First-principles data

With r2SCAN+rVV10, we obtain for hexagonal sodium peroxide (101̄0) on top of cubic rubidium bromide (110) a separation work of 0.495 J/m^2, a shortest film–substrate distance of 2.75 angstrom and an interface dipole potential step ΔV of -0.656 eV.
Calculations on MgNbCoIr [F4̄3m] with r2SCAN meta-GGA yield a calculated band gap with SOC of 0.00 eV.
Calculations on ScMgIn₆ [P4/mmm] with r2SCAN meta-GGA yield a Re ε_r at 633 nm wavelength of -25 and an imaginary relative permittivity (2nk) at 633 nm of 25.
Calculations on ordered HgSe₀.₂₅S₀.₇₅ [Amm2] with HSE06 hybrid DFT yield a mixing energy relative to HgS and HgSe in the P42/mnm structure of 5.722 meV atom⁻¹.
Calculations on CdSO₄ [Cmcm] with r2SCAN meta-GGA yield an electric field gradient V_zz at Cd of -4.49 ×10²¹ V/m², an EFG asymmetry parameter η at the Cd site of 0.82, an electric field gradient V_zz at S of -1.06 ×10²¹ V/m², an EFG asymmetry parameter η at the S site of 0.92, a size of the S NMR quadrupolar coupling C_Q of 1.78 MHz and a max. NQR freq. (S) of 1.01 MHz.
With r2SCAN meta-GGA, we obtain for HfZr₂Ru₃ [P4/mmm] (uniaxially strained by -4.5% along [001]) a lowest optical phonon frequency at Γ (imaginary shown as negative) of 79.07 1/cm.
With r2SCAN+rVV10, we obtain for Rb₂HgSiTe₄ [I4̄2m] a B/G ratio of 1.90, a v_l of 2.55 km/s, a S-wave velocity V_S of 1.42 km/s, a Debye sound velocity v_D of 1.58 km/s, a Debye temperature T_D of 144 K and a minimum lattice thermal conductivity κ_min of 0.28 W/m·K.
With r2SCAN+rVV10 with HSE06 band edges, we obtain for cubic strontium titanate (100)/orthorhombic copper antimony disulfide (001) a valence band lineup (SrTiO₃ measured from CuSbS₂) of -0.138 eV and a conduction band lineup (SrTiO₃ measured from CuSbS₂) of 1.56 eV.
Calculations on Cu2Al [Cmcm] with r2SCAN meta-GGA yield a CIE 1976 lightness of 75, an a* value of -2, a b* value of -8 and a C* (CIELAB color) of 8.
With r2SCAN+rVV10, we obtain for C₁₆H₁₉NO [P1̄] a ⟨q_Bader⟩(C) of 0.10 e, a ⟨q_Bader⟩(H) of 0.06 e, a ⟨q_Bader⟩(O) of -1.25 e and a ⟨q_Bader⟩(N) of -1.32 e.
Calculations on ordered Mg₀.₅Hg₀.₅Te [Pmn2₁] (+1.5% [010] uniaxial strain, lateral dimensions fixed) with PBEsol+D3 yield a m_e* of 0.07 m₀.
Calculations on Dy2O2(SO4) [C2/c] (at 300 K) with r2SCAN meta-GGA yield a third-order anharmonic force in classically sampled thermal configurations as a percent of the harmonic force of 13, a four-phonon scattering as a percentage of all scattering of heat-carrying phonons of 9 and a percent of lattice heat conduction due to interband phonon tunneling of 8.
With r2SCAN meta-GGA, we obtain for ordered Mg₀.₂₅Zn₀.₇₅S₀.₅Se₀.₅ [Pm] an a-axis lattice constant of 5.572 angstrom, a unit-cell parameter b of 3.944 angstrom and a lattice constant c of 7.953 angstrom.
With r2SCAN shifted to the HSE06 gap, we obtain for Tl₂Cu₂Zr₃S₈ [C2/m] a calculated optical absorption onset relative to E_g of 0.17 eV, an E_onset (direct absorption, α = 10/μm) of 2.70 eV, an optical absorption coefficient for vertical transitions at a wavelength of 589 nm of 4.2 per μm and a η_max of an ideal 0.5 μm thick solar cell (direct transitions only) of 23.1 %.
With HSE06 + SOC, we obtain for electrons in Zn2AlAsO6 [C2/c] a thermopower at 300 K for a doping level of 1e+18 cm⁻³ of -351 μV K⁻¹, a thermopower at 300 K for a doping level of 1e+19 cm⁻³ of -166 μV K⁻¹ and a thermopower at 300 K for a doping level of 1e+20 cm⁻³ of -47 μV K⁻¹.
Calculations on NaLi₂PuBr₆ [R3] with r2SCAN+rVV10 yield an E_form of -1.80 eV per atom.
With r2SCAN meta-GGA, we obtain for Ti₂AgC [P6₃/mmc] a modulus of rigidity of 64.2 GPa, a Young's modulus (Y) of 166 GPa, a ν of 0.29, a volumetric mass density of 6.34 g/cm3, a K of 131 GPa and a universal elastic anisotropy (A_U) of 1.4.
Calculations on LiBa₄Mo₂N₇ [P2/c] with r2SCAN meta-GGA yield a cell volume per atom of 18.4 A^3/atom. In the lab, it shows a volume of 18.27 Å³/atom (diffraction).
Calculations on LaInBi₂ [P2₁/m] with r2SCAN meta-GGA yield a total magnetic moment per atom of 0.00 μB per atom.
Calculations on Hf2TiRh4As4 [Pm] with r2SCAN meta-GGA yield an electric field gradient V_zz at Ti of -2.50 ×10²¹ V/m², an EFG asymmetry parameter η at the Ti site of 0.40, a size of the Ti NMR quadrupolar coupling C_Q of 14.9 MHz and a max. NQR freq. (Ti) of 3.15 MHz.
Calculations on the Hf₃Ir₂CuInSb₂(010) surface [Imm2] with DFT (PBEsol) yield a VBM depth below vacuum of 4.05 eV.
With r2SCAN+rVV10 shifted to the HSE06 gap, we obtain for UTe₄Br₅ [P1̄] a refractive index n (λ → ∞) of 2.49, an electronic dielectric constant of 6.18, a refractive index at 589 nm of 2.83, a birefringence in the long-wavelength limit of 0.254, a birefringence at a wavelength of 589 nm of 0.490 and an E_onset (direct absorption, α = 1/μm) of 2.05 eV.
Calculations on GaHI₄ [P1̄] with r2SCAN+rVV10 yield a size of the H NMR quadrupolar coupling C_Q of 0.031 MHz and a max. NQR freq. (H) of 0.024 MHz.
With PBEsol+DMFT, we obtain for Cs₄CrSiBr₁₂ [R3̄m] a calculated bandgap energy of 0.00 eV.
With r2SCAN meta-GGA, we obtain for Si₃B [I4̄2d] (spin-unpolarized) an E_form of 0.20 eV per atom.
With r2SCAN+rVV10, we obtain for Sn₂PtS₃Se₃ [Cm] (biaxially strained by +1% in the (001) plane) a longest Sn bond length in the first coordination shell of 2.700 angstrom and a strain perpendicular to the (001) plane of -1.254 %.
Calculations on C15 YFe₂ with r2SCAN meta-GGA yield a plasma frequency of 3.37 eV, an rms Fermi velocity ⟨v_F²⟩^(1/2) of 2.46 ×10⁵ m/s, a bulk resistivity × electron mean free path of 13.7 ×10⁻¹⁶ Ω m² and a spin polarisation of the current of 28 %.
Calculations on CeSbOSe₂ [P2₁/m] with r2SCAN meta-GGA yield a N(E_F) including spin-orbit coupling of 0.62 per eV per atom.
Calculations on Pt₂Si [I4/mmm] (uniaxially strained by +2% along [110]) with r2SCAN meta-GGA yield an a-axis lattice constant of 3.981 angstrom, a lattice constant c of 5.895 angstrom, a volumetric mass density of 14.87 g/cm3, an average nearest-neighbor distance ⟨d_NN⟩ of 2.477 angstrom, a d_min(Si–first shell) of 2.477 angstrom and a longest Si bond length in the first coordination shell of 2.477 angstrom. Measurements on unstrained Pt2Si (tetragonal, I4/mmm) find a = 3.933, c = 5.91 Å. Measurements on unstrained Pt2Si (α, ZrH2 type, I4/mmm) find a density of 15.196 g/cm³ (at 34 at.% Si, X-ray density).
Calculations on electrons in Sr3Sn2O7 [I4/mmm] with HSE06 + SOC yield a thermopower at 600 K for a doping level of 1e+18 cm⁻³ of -447 μV K⁻¹, a thermopower at 600 K for a doping level of 1e+19 cm⁻³ of -253 μV K⁻¹ and a thermopower at 600 K for a doping level of 1e+20 cm⁻³ of -94 μV K⁻¹.
With DFT (PBEsol), we obtain for Sc₆AlN₇ [Immm] (biaxially strained by +0.8% in the (001) plane) a strain energy E_s of 2.114 meV atom⁻¹ and a mean biaxial stress (tension positive) of 3.882 GPa.
Calculations on BaAu2SiSe4 [I222] with r2SCAN and r2SCAN+rVV10 (remark: signs depend on the cell's orientation) yield a r41 (ionic) of -5.31 pm/V, a r52 (ionic) of -0.62 pm/V and a r63 (ionic) of -0.21 pm/V.